First-principles data

optB88-vdW+U predicts that triclinic C34H42N6NiS4 in P-1, No. 2 (pressure: 2 GPa) (remark: doubtful: the cell isn't fully relaxed) has a V/N of 8.7 Å³/atom. Experiment gives C34H42N6NiS4 (P-1) at ambient pressure a volume of 10.96 Å³/atom (296 K, diffraction).
r2SCAN gives ScBe5 in P6/mmm a DOS(EF) of 0.24 per eV per atom.
r2SCAN+rVV10 gives hexagonal Sc3AsTe3 in P63/m, No. 176 a DOS at the Fermi level (SOC included) of 0.06 per eV per atom.
r2SCAN + SOC predicts that free holes in tetragonal molybdenum oxide MoO3 in P4/nmm, No. 129 (remark: The undoped crystal's own electrons and holes change the coefficient by 10 μV/K or more up to 10²⁰ per cm³ at 300 K, up to 10²⁰ at 600 K and up to 10²¹ at 900 K, and the second set's often at heavier doping and lower temperature too. Those values, of which some even have their sign reversed, hang on the gap, and on giving electrons and holes the same relaxation time. r2SCAN usually makes a gap too narrow. HSE06 gives these bands a gap of 0.82 eV) has a 600 K Seebeck coefficient when doped to 1e+18 carriers per cubic centimeter of -122 μV/K, a 600 K Seebeck coefficient when doped to 1e+19 carriers per cubic centimeter of -116 μV/K, a 600 K Seebeck coefficient when doped to 1e+20 carriers per cubic centimeter of -15 μV/K and a 600 K Seebeck coefficient when doped to 1e+21 carriers per cubic centimeter of 117 μV/K.
r2SCAN predicts that monoclinic CoNi2Ir intermetallic in P2/m, No. 10 has a mean atoms-in-molecules (AIM) basin volume for Co of 10.1 Å^3, a mean atoms-in-molecules (AIM) basin volume for Ni of 10.5 Å^3 and a mean atoms-in-molecules (AIM) basin volume for Ir of 15.8 Å^3.
MACE-MPA-0 (machine-learned potential) predicts that hexagonal YbHgSn intermetallic in P63mc, No. 186 ((0001) in-plane biaxial strain of -1%) has a lowest ω_opt(Γ) (< 0 if imaginary) of 60.03 cm⁻¹.
r2SCAN gives orthorhombic silver antimonide Ag3Sb in Pmmn, No. 59 a rigidity modulus of 19 GPa and an elastic modulus (E) of 53 GPa.
r2SCAN predicts that monoclinic aluminum vanadium sulfide Al2VS4 in C2/m, No. 12 has a conduction-band density-of-states effective mass of 1.4 m₀, an effective conduction band density of states (300 K) of 4.2e+19 per cm³, a gap to the next-higher conduction band in the same spin channel of 0.11 eV, a mh* of 1.8 m₀, a hole DOS mass mdh of 2.7 m₀ and a valence-band effective DOS at 300 K of 1.1e+20 per cm³.
r2SCAN predicts that cubic Ti3Zn intermetallic in Pm-3n, No. 223 has an electric field gradient Vzz at Ti of 4.52 ×10²¹ V/m², a η of the EFG at Ti of 0.01, a magnitude of CQ(Ti) of 27.0 MHz, a highest Ti NQR frequency of 5.79 MHz, an electric field gradient Vzz at Zn of -0.14 ×10²¹ V/m² and a η of the EFG at Zn of 0.13.
PBEsol+SOC predicts that a neutral O vacancy in K2FeO6I in Fm-3m (40-atom cell) (remark: not the ground state; doubtful: the moment doesn't fit the electron count, so bands are partly filled on this k-mesh) has a total magnetization of the cell of 19.59 μ_B, a highest spin magnetic moment among all atomic sites of 3.875 μ_B and a largest absolute orbital contribution to an atom's magnetic moment of 0.028 μ_B.
r2SCAN gives rhombohedral Au2GeBi in R-3m, No. 166 a mean atoms-in-molecules (AIM) basin volume for Au of 23.7 Å^3, a mean atoms-in-molecules (AIM) basin volume for Ge of 16.2 Å^3 and a mean atoms-in-molecules (AIM) basin volume for Bi of 24.8 Å^3.
r2SCAN+DMFT on the frontier bands at 600 K, paramagnetic predicts that monoclinic vanadium oxide V2O3 in C2/c, No. 15 (bands: r2scan, kelvin: 600) has a long-lived local moment from DMFT on the frontier bands of 1.9 μ_B.
r2SCAN gives orthorhombic ZrTi12Sn3 intermetallic in Pmmm, No. 47 a mean atoms-in-molecules (AIM) basin volume for Zr of 22.4 Å^3, a mean atoms-in-molecules (AIM) basin volume for Ti of 15.3 Å^3 and a mean atoms-in-molecules (AIM) basin volume for Sn of 29.1 Å^3.
HLE16 predicts that cubic rubidium magnesium cadmium fluoride Rb2MgCdF6 in Fm-3m, No. 225 (remark: doubtful) has a direction-averaged hole mass mh (harmonic mean) of 4.611 m₀.
r2SCAN gives orthorhombic YNi4Zn intermetallic in Cmmm, No. 65 a σ_abs/V for a small spherical nanoparticle in water at λ = 400–700 nm of 19 μm²/μm³ and a σ_abs/V for a small spherical nanoparticle in water at λ = 700–1350 nm of 4.5 μm²/μm³.
r2SCAN gives Zr6CuGa2 in P-62m a ħω_p of 3.89 eV, a root-mean-square Fermi velocity of 3.44 ×10⁵ m/s, a ρ0λ product of 12.3 ×10⁻¹⁶ Ω m², a minimum plasma frequency of 2.28 eV, a maximum plasma frequency of 5.91 eV and a product of resistivity and electron mean free path along the most favourable axis of 5.84 ×10⁻¹⁶ Ω m².
HSE06 predicts that monoclinic C18H12F2O6 in P21/c, No. 14 has a calculated bandgap energy of 4.96 eV.
r2SCAN gives cubic LiPtIn2 intermetallic in Fm-3m, No. 225 a DOS(EF) of 0.23 per eV per atom.
r2SCAN predicts that Na2Li2ZrSe4 in C2/m has an average electron effective mass of 0.53 m₀.
r2SCAN+rVV10 predicts that orthorhombic yttrium magnesium scandium selenide YMgScSe4 in Imma, No. 74 (temp. 300 K) has a phononic part of the thermal conductivity of 5.7 W m⁻¹ K⁻¹, a lattice contribution to thermal conductivity in the isotopically pure limit of 5.7 W m⁻¹ K⁻¹, a lattice thermal conductivity at a crystallite size of 100 nm of 3.0 W m⁻¹ K⁻¹, a lattice thermal diffusivity of 3.8 mm²/s, an isochoric volumetric heat capacity of 1.49 MJ/(m³ K) and an anharmonic linewidth/frequency (heat-capacity-weighted, %) of 1.2.
r2SCAN+rVV10 gives monoclinic Ba4PtAg intermetallic in C2/c, No. 15 a bulk interlayer spacing of 9.13 Å and a shortest interlayer contact of 4.55 Å.
r2SCAN+U predicts that orthorhombic Sr2SmCu2GaO7 in Ima2, No. 46 has a total moment (4f moments not included) of 0.00 μB per formula unit.
r2SCAN predicts that hexagonal copper niobium selenide CuNb3Se6 in P63/mcm, No. 193 has an imaginary part of the interband dielectric function at 3 eV of 9.4 and an imaginary part of the interband dielectric function at 5 eV of 11.
PBEsol predicts that RbLaO2 in R3m has a lowest ω_opt(Γ) (< 0 if imaginary) of 52.78 cm⁻¹, a direction-averaged optical dielectric constant of 3.863, a lattice thermal conductivity at 300 K, averaged over x, y and z of 4.248 W m⁻¹ K⁻¹, a lattice contribution to the thermal conductivity normal to the c axis at 300 K of 5.133 W m⁻¹ K⁻¹, a lattice thermal conductivity parallel to c (300 K) of 2.478 W m⁻¹ K⁻¹ and an isotopically pure lattice thermal conductivity κ_pure at 300 K, averaged over x, y and z of 4.258 W m⁻¹ K⁻¹.
LDA gives monoclinic GaSeBr in P21/m, No. 11 (same cell size and shape as GaSeCl) a lowest ω_opt(Γ) (< 0 if imaginary) of 37.50 cm⁻¹.
r2SCAN + SOC predicts that free holes in tetragonal CuAl3As2Se2 in P-4m2, No. 115 (remark: The undoped crystal's own electrons and holes change the coefficient by 10 μV/K or more up to 10¹⁸ per cm³ at 900 K, and the second set's often at heavier doping and lower temperature too. Those values hang on the gap, and on giving electrons and holes the same relaxation time. r2SCAN usually makes a gap too narrow. HSE06 gives these bands a gap of 1.97 eV) has a peak thermoelectric power factor per relaxation time at 300 K of 15 ×10¹⁰ W/(m K² s), a peak thermoelectric power factor per relaxation time at 600 K of 34 ×10¹⁰ W/(m K² s) and a peak thermoelectric power factor per relaxation time at 900 K of 46 ×10¹⁰ W/(m K² s).
r2SCAN gives monoclinic actinium manganese scandium sulfide Ac2MnScS6 in P21/c, No. 14 a calculated smallest direct gap of 0.37 eV and a calculated band gap including spin-orbit coupling of 0.15 eV.
HSE06 gives monoclinic K2S2O5 in P21/m, No. 11 ((001) in-plane biaxial strain of -0.75%) an a of 6.941 Å, a unit-cell parameter b of 6.148 Å, a c-axis lattice parameter of 7.781 Å, a mass per unit volume of 2.262 g/cm3, a ⟨dNN⟩ of 1.761 Å and a smallest first-neighbour distance of potassium of 2.709 Å. Measurements on K2S2O5 (P21/m) find a = 6.921, b = 6.16, c = 7.537 Å (single crystal, 298 K, single-crystal X-ray diffraction, on the paper's own axes). Measurements on unstrained K2S2O5 (K0_1 type, P21/m) find a density of 2.34 g/cm³.
r2SCAN+rVV10 predicts that the PrMg(111) (Pm-3m)/Sr3V2O8(0001) (R-3m) interface (remark: this method failed a lab check: work of separation) has an ideal work of separation of 1.67 J m⁻².
r2SCAN+rVV10 gives orthorhombic Rb2AlBS4 in Fddd, No. 70 a magnitude of CQ(Al) of 2.99 MHz, a highest Al NQR frequency of 0.885 MHz, an electric field gradient Vzz at B of 0.127 ×10²¹ V/m², a η of the EFG at B of 0.29, a magnitude of CQ(B) of 0.124 MHz and a highest B NQR frequency of 0.063 MHz.
r2SCAN+rVV10 gives the (011) surface of Y3SiTe2 in Immm (ending in half a plane of Y over Te) a surface energy γ of 1.13 J m⁻².
r2SCAN predicts that monoclinic CaMg9Ga3 intermetallic in C2/m, No. 12 has a dNN(Ga–Ga) of 2.84 Å, a shortest Mg–Ga distance of 2.84 Å and a shortest Ca–Mg distance of 3.49 Å.